First-principles data

CuPdCl6 (C2/m) | HSE06 hybrid DFT | calculated band gap 1.3 eV
Cu1 Ni4 O5 (C2/m) | r2SCAN+U | calculated band gap 1.2 eV
SnGe4Te5 (C2/m) | HSE06 hybrid DFT | calculated band gap 0.2 eV
Au1 Cu1 S4 (P2/c) | r2SCAN meta-GGA | calculated band gap 0.2 eV
Al1 Lu3 O6 (Cmc2_1) | HSE06 hybrid DFT | calculated band gap 5.8 eV
Cd2 La5 Sn1 (I4/mcm) | mBEEF | calculated band gap 0.0 eV
C10H10N4S (P-1) | HSE06 hybrid DFT | calculated band gap 3.1 eV
Al4 As3 Ga2 Sb3 (P3m1) | HSE06 hybrid DFT | calculated band gap 1.0 eV
Mg2ScZn (I4/mmm) | HSE06 hybrid DFT | calculated band gap 0.0 eV
Ag2 Cs3 I1 (P4/mmm) | HSE06 hybrid DFT | calculated band gap 0.5 eV
Cs2Sb (Pnma) | r2SCAN+rVV10 | calculated band gap 0.6 eV
Cr7 V1 (I4/mmm) | r2SCAN meta-GGA | calculated band gap 0.0 eV
Ni3Se4 (R-3m) | HSE06 hybrid DFT | calculated band gap 0.0 eV [expt.: Ni3Se4 (C2/m): band gap = 0 eV (metallic, no gap)]
KMoSbO6 (Ima2) | HSE06 hybrid DFT | calculated band gap 3.9 eV
Ga2 Mg2 Se5 (P-3m1) | HSE06 hybrid DFT | calculated band gap 1.4 eV
Ag3 Al2 Cu1 Ni2 (Pmm2) | PBEsol+DMFT | calculated band gap 0.0 eV
Nb5 Sn2 V1 (P-4m2) | HSE06 hybrid DFT | calculated band gap 0.0 eV
AlB2P3 (P3m1), at 12 GPa | r2SCAN meta-GGA | calculated band gap 0.0 eV
Ca1 Cu1 Ge3 Pd2 Sr1 (P1) | HSE06 hybrid DFT | calculated band gap 0.0 eV
WPdNi2 (I-4m2) | HSE06 hybrid DFT | calculated band gap 0.0 eV
In2 O11 Si3 Sn1 (P1) | MS1 | calculated band gap 2.7 eV
Cs3KH4 (Cmmm) | HSE06 hybrid DFT | calculated band gap 3.0 eV
Ge4 Sc5 (Pnma) | r2SCAN meta-GGA | calculated band gap 0.0 eV
Ge2 O7 Sr1 Zr1 (P2_1/c) | r2SCAN+rVV10 | calculated band gap 4.5 eV
Be1 Ge1 Na2 S4 (I-4) | r2SCANh | calculated band gap 4.0 eV
Cu2 Eu3 Se4 (C2/c) | r2SCAN meta-GGA | calculated band gap 0.3 eV
Ba3Mg2As4 (C2/m) | HSE06 hybrid DFT | calculated band gap 0.2 eV
Sb1 Se2 (C2/m), (001) in-plane biaxial strain of -1% | GW (G0W0 from r2SCAN) | calculated band gap 1.2 eV
Ca4Co3Ir3Pb2 (R-3m) | DFT (PBEsol) | calculated band gap 0.0 eV
Cs2CaMgSb2 (P-4m2), on the lattice of Cs2CaMgBi2 | HSE06 hybrid DFT | calculated band gap 1.6 eV
As2 Ca1 P1 (P-1) | HSE06 hybrid DFT | calculated band gap 0.0 eV
C10H6I2 (Cc) | HSE06 hybrid DFT | calculated band gap 2.1 eV